Computed values

According to r²SCAN, Na3MoO3F3 (space group No. 146) (remark: signs depend on the cell's orientation) has a piezoelectric matrix element e11 (stress-charge form) of -0.01 C/m², a piezoelectric matrix element e14 (stress-charge form) of 0.01 C/m², a piezoelectric matrix element e15 (stress-charge form) of 0.20 C/m², a piezoelectric matrix element e22 (stress-charge form) of 0.03 C/m², a piezoelectric matrix element e31 (stress-charge form) of 0.05 C/m² and a piezoelectric matrix element e33 (stress-charge form) of 0.48 C/m².
According to HSE, TlGaUBr6 (space group P-31c) has a calculated E_gap of 2.2 eV.
According to r²SCAN, the (0001) surface of MnBe2 (space group No. 194) has a surface energy per unit area of 2.6 J/m2.
As measured, C2N2Se (Pbca) has a = 6.98, b = 13.41, c = 8.71 Å (diffraction, on the paper's own axes). At the r²SCAN+D3(BJ) level, C2N2Se (space group No. 61) shows a density of 2.394 g cm⁻³, an average distance from each atom to its closest neighbor of 1.295 Å, a cell length a of 6.714 Å, a b of 12.70 Å, a unit-cell parameter c of 8.528 Å and a ⟨d_NN⟩ (Se site, 2-fold coordination) of 1.852 Å.
According to r²SCAN, HfCo6Ga6 (space group No. 71) has a bulk modulus of 154 GPa.
At the GGA-PBEsol level, BaMgCd (space group No. 187) shows a C13 of 16.26 GPa, a C33 of 16.94 GPa, a C44 of 11.54 GPa, an intraband plasma frequency ω_p (isotropic average) of 3.819 eV, an intraband plasma frequency ω_p (E ∥ ab) of 4.168 eV and a Drude ħω_p (c-axis component) of 3.000 eV.
According to PET-MAD-S 1.6 (machine-learned potential), Mg7In (space group No. 225) has an E_form of -0.1 eV per atom.
At the rev-vdW-DF2 level, a Mn-for-W substitution (14-fold site) in TaW7 (space group No. 200) (7.14% Mn substitution) shows a D(E) averaged from about 0.4 eV below to about 0.4 eV above E_F of 0.568 states/eV per atom.
At the r²SCAN+U level, the (110) surface of Tl4SrMn3F12 (space group No. 229) (terminated by 2 F, with Tl2Mn2F2 beneath and, on the other side, terminated by 2 F, with Tl2SrMnF2 beneath) shows a mean specific surface energy of 0.52 J/m2 and a directionally averaged mean tensile surface stress f of 0.3 N/m.
According to r²SCAN, Zr6FeSe2 (space group P-62m) has an iron site moment of 1.63 Bohr magnetons.
According to r²SCAN, La3PdGa5O14 (space group No. 150) (calculated at 300 K) has a ρc_v of 2.43 MJ/(m³ K) and a percentage ratio of third-order to harmonic forces under classical thermal sampling of 16.
According to r²SCAN+rVV10, CsMgNpTe3 (space group Cmcm) has an a-axis hole effective mass of 0.25 m0, a hole effective mass along b of 7.1 m0 and a hole eff. mass (c direction) of 28 m0.